According to r²SCAN+rVV10, rhombohedral MoB<sub>2</sub>(01-12) on a fcc Cu(110) substrate, fit 4 has a work of separation W<sub>sep</sub> of 3.75 J m-2, a shortest film–substrate distance of 2.01 angstrom and a V<sub>CPD</sub> of -0.308 eV.

According to PBEsol, TaRuP [F-43m] has a lowest zone-center optical phonon frequency (negative if imaginary) of 221.0 cm⁻¹, an average ε<sub>∞</sub> of 19.07, a Tr(κ<sub>L</sub>)/3 at 300 K of 37.82 W m⁻¹ K⁻¹, a directionally averaged lattice thermal conductivity at 300 K without isotope scattering of 38.88 W m⁻¹ K⁻¹, a static refractive index n(0) averaged over directions of 4.367 and a birefringence Δn (n<sub>e</sub> − n<sub>o</sub>) of 0.000.

At the r²SCAN+rVV10 level, FeOTe [Pmma] shows a C<sub>11</sub> of 184 GPa, a C<sub>12</sub> of 18.9 GPa, a C<sub>13</sub> of 178 GPa, a C<sub>22</sub> of 129 GPa, a C<sub>23</sub> of 29.8 GPa and a C<sub>33</sub> of 279 GPa.

According to r²SCAN shifted to the HSE06 gap, YAgOTe [P4/nmm] has a computed absorption onset relative to the band gap of 0.13 eV, a photon energy at which the direct absorption coefficient reaches 10 μm⁻¹ of 2.66 eV, an α<sub>dir</sub>(589 nm) of 0.00 per μm and a photovoltaic efficiency limit of a 0.5 μm film from direct optical transitions of 16.4 %.

At the r2SCAN level, TmFe3Si2 [Pmmn] shows a cell volume per atom of 14.3 Å^3/atom.

At the r²SCAN+rVV10 shifted to the HSE06 gap level, Cs<sub>2</sub>RbInBi<sub>2</sub> intermetallic [Ibam] shows a n (E ∥ a, λ = 589 nm) of 2.92, a refractive index along the b axis at 589 nm of 2.88 and a refractive index along the c axis at 589 nm of 3.50.

According to B1WC, the lithium palladium oxide Li<sub>2</sub>PdO<sub>3</sub> [C2/m] has a computed band gap of 2.99 eV. In experiments on Li2PdO3 (C2/m), the band gap is 2.29 eV (UV-vis diffuse reflectance).

At the LDA level, a (100) slab of magnesium rhodium silicide Mg<sub>2</sub>Rh<sub>2</sub>Si [P4/mbm] (12.1 Å slab) (remark: doubtful: it includes the strain energy of another functional's geometry) shows an E<sub>surf</sub> of 2.10 J m-2.

According to PBEsol, Na<sub>5</sub>HCl<sub>4</sub> [I4/mmm] has a lowest zone-center optical phonon frequency (negative if imaginary) of -60.59 cm⁻¹, an average ε<sub>∞</sub> of 2.660, a static refractive index n(0) averaged over directions of 1.631 and a birefringence Δn (n<sub>e</sub> − n<sub>o</sub>) of -0.010.

At the r²SCAN+rVV10 level, Ca3SnI2 [P-3m1] shows a formation energy from the elements of -1.07 eV/atom.

According to r2SCAN, BeAlON [P6<sub>3</sub>mc] has a cell volume per atom of 7.7 Å^3/atom.

According to rev-vdW-DF2, the tantalum tin telluride Ta<sub>2</sub>Sn<sub>3</sub>Te<sub>10</sub> [P-3m1] has a cell volume per atom of 30.3 Å^3/atom.

At the r²SCAN+rVV10 level, NiP<sub>2</sub>S<sub>6</sub> [C2] (temp. 600 K) shows a heat-carrier mean free path (median) of 32 nm, a median group speed of heat-conducting phonon modes of 3.2 km/s and a median phonon scattering time for heat-carrying modes of 9.0 ps.

According to r2SCAN, the calcium chromium nitride Ca<sub>2</sub>CrN<sub>3</sub> [P-1] has a strongest infrared line wavenumber of 802 cm⁻¹, an absolute infrared intensity of the most intense band of 1940 km/mol, a total intensity of the IR-active modes of 5824 km/mol and an ω<sub>LO</sub>,max of 941 cm⁻¹.

At the r2SCAN level, Zr<sub>6</sub>MoIn intermetallic [R-3] shows a mean Bader charge on zirconium atoms of 0.57 e, a mean Bader charge on molybdenum atoms of -1.91 e and a mean Bader charge on indium atoms of -1.52 e.

At the r²SCAN+rVV10 level, Rb<sub>3</sub>Ca<sub>2</sub>Br<sub>2</sub>Cl<sub>5</sub> [I4/mmm] shows an E_above_hull of 10 meV per atom, a crystal binding energy relative to isolated atoms of 3.84 eV/atom and a volumetric mass density of 2.87 g/cc.

At the r²SCAN + spin-orbit coupling level, Ra2AsBr [R-3m] shows a valence-band spin splitting of 0.00 meV, a spin-splitting parameter α of the valence band of 0.00 eV Å, a spin splitting Δ<sub>CB</sub> of 0.00 meV and a spin-splitting strength α in the conduction band of 0.00 eV Å.

At the r2SCAN level, AgAu<sub>2</sub> intermetallic [I4/mmm] shows a cell volume per atom of 17.4 Å^3/atom.

According to r2SCAN, Ba2BiNbO6 [R-3] has an unsigned quadrupole coupling constant (QCC) of Bi of 6.34 MHz, a max. NQR freq. (Bi) of 1.06 MHz, a principal EFG component V<sub>zz</sub> at the Nb site of 0.74 ×10²¹ V/m², an EFG asymmetry (Nb) of 0.00, an unsigned quadrupole coupling constant (QCC) of Nb of 5.76 MHz and a max. NQR freq. (Nb) of 0.961 MHz.

At the r2SCAN level, stillwellite-type barium borophosphate shows an ω<sub>LO</sub>,max of 1249 cm⁻¹.

According to r²SCAN+rVV10, PtAuBi6 [R-3] has an Im ε<sub>inter</sub> at ħω = 3 eV of 13 and an Im ε<sub>inter</sub> at ħω = 5 eV of 5.0.

According to r2SCAN, ordered Hf<sub>0.5</sub>Ti<sub>1.5</sub>N [C2/m] has an Im ε<sub>inter</sub> at ħω = 3 eV of 13 and an Im ε<sub>inter</sub> at ħω = 5 eV of 7.7.

According to r²SCAN+rVV10, a vertical InSe/MoS<sub>2</sub> heterostructure of monolayers has an interlayer adhesion energy of 14.26 meV/Å^2, an interlayer separation of 3.489 angstrom and an interfacial dipole of -0.008 eV.

According to r2SCAN, Gd2ZnPo2O6(SO4)2 [P-1] has a cell volume per atom of 13.8 Å^3/atom.

According to PBEsol, ZrSi2-type hafnium digermanide (-3% biaxial strain parallel to (010)) has a cell volume per atom of 16.8 Å^3/atom. When unstrained HfGe2 (Cmcm) is measured, the volume is 18.03 Å³/atom (diffraction).

At the r2SCAN level, Ba2Pd6InGa [R-3] shows a computed band gap of 0.00 eV.

At the r2SCAN level, Ti2MnIr2AgAl2 [P-4m2] shows a compression modulus of 205 GPa.

According to r²SCAN+rVV10, the barium strontium telluride BaSr<sub>5</sub>Te<sub>6</sub> [C2/m] (temp. 600 K) has an ω at 50% κ<sub>ph</sub> accumulation of 49 cm⁻¹ and an ω at 90% κ<sub>ph</sub> accumulation of 84 cm⁻¹.

At the r²SCAN+rVV10 level, VSb<sub>2</sub>Se<sub>4</sub> [C2/m] shows a C<sub>46</sub> of -1.1 GPa.

According to r²SCAN+rVV10, C<sub>26</sub>H<sub>31</sub>NO<sub>3</sub> [P1] has a mean Bader charge on carbon atoms of 0.15 e, a mean Bader charge on hydrogen atoms of 0.04 e, a mean Bader charge on oxygen atoms of -1.21 e and a mean Bader charge on nitrogen atoms of -1.27 e.

According to r2SCAN, Sc3Ga5O12 [Ia-3d] has a formation energy from the elements of -2.70 eV/atom.

According to r2SCAN, Rh<sub>3</sub>Pt<sub>7</sub> intermetallic [C2/m] has a compression modulus of 243 GPa.